Calculated properties

Task: estimate the r²SCAN result for Cu (copper) (Fm-3m) (-2.25% biaxial (001) strain at constant perpendicular cell length).
Answer: calculated band gap 0.00 eV
Experimentally, unstrained Cu (Fm-3m) has a band gap of 0 eV (a metal, no gap).

Task: estimate the GGA-PBE result for CeTi3N5 (Cmcm).
Answer: net moment 0.00 μB per atom

Task: estimate the r²SCAN result for Eu3MgSi2O8 (P2_1/c) (remark: the magnetic order is undecided).
Answer: net moment 1.50 μB per atom

Q: What does r²SCAN give for NiZr3Te6 (P-1)?
A: The density is 5.96 g/cm³, the cohesive energy is 4.50 eV/atom and the states at Fermi level is 0.071 per eV per atom.

Q: What does HSE give for LaIr4Sn3As9 (R3)?
A: The calculated band gap is 0.51 eV.

Task: estimate the GGA-PBEsol result for BaAlGe (I4_1md).
Answer: volume 27.1 Å³ per atom

Task: estimate the optB86b-vdW result for BiHgO2Cl (P4/nmm).
Answer: net moment 0.00 μB per atom

Task: estimate the r²SCAN result for YMn7O12 (Im-3).
Answer: density 5.45 g/cm³, cohesive energy 5.34 eV/atom and states at Fermi level 0.161 per eV per atom